Table 5. First ionisation energy of some elements
Element	IE (eV)
nickel	7.64
samarium	5.64
Cm	5.99
zinc	9.39
iridium	8.97
polonium	8.42